{"compound": "CuAuInSb", "space_group": "P3m1, trigonal", "method": "PW91", "volume [Å³/atom]": 21}
{"compound": "bcc tin", "space_group": "Im-3m, cubic", "experiment": "Sn (I41/amd): volume = 27.06 Å³/atom (298 K, diffraction)", "method": "GFN1-xTB (tight binding)", "volume [Å³/atom]": 20}
{"compound": "Mg2Si (magnesium silicide)", "space_group": "Fm-3m, cubic", "system": "-1.5% (001) biaxial strain", "experiment": "unstrained Mg2Si (Fm-3m): volume = 21.34 Å³/atom (diffraction)", "method": "SevenNet-l3i5 (machine-learned potential)", "volume [Å³/atom]": 21}
{"compound": "CuNaSe2", "space_group": "I-4m2, tetragonal", "method": "HSE06 hybrid DFT", "volume [Å³/atom]": 22}
{"compound": "NiAs-type CuSn", "experiment": "volume = 19.33 Å³/atom (diffraction)", "method": "SevenNet-l3i5 (machine-learned potential)", "volume [Å³/atom]": 19}
{"compound": "Rb2SeBr6", "space_group": "Fm-3m", "method": "r2SCAN+rVV10", "volume [Å³/atom]": 32}
{"compound": "Ti2NbAl5", "space_group": "P4/mmm", "method": "DFT (PBEsol)", "volume [Å³/atom]": 16}
{"compound": "BaRa3As2", "space_group": "P-3m1, trigonal", "method": "r2SCAN meta-GGA", "volume [Å³/atom]": 58}
{"compound": "rock-salt PbSe", "space_group": "Fm-3m", "experiment": "volume = 28.45 Å³/atom (120 K, diffraction)", "method": "r2SCAN meta-GGA", "volume [Å³/atom]": 29}
{"compound": "zincblende zinc sulfide", "space_group": "F-43m, cubic", "system": "+1.5% [111] uniaxial strain", "experiment": "unstrained ZnS (F-43m): volume = 19.78 Å³/atom (diffraction)", "method": "PBE+D3", "volume [Å³/atom]": 20}
{"compound": "Ca8Si17O36F12", "space_group": "P2, monoclinic", "method": "r2SCAN meta-GGA", "volume [Å³/atom]": 13}
{"compound": "ordered ScHf0.5Zr0.5Sb", "space_group": "P-4m2, tetragonal", "method": "r2SCAN meta-GGA", "volume [Å³/atom]": 23}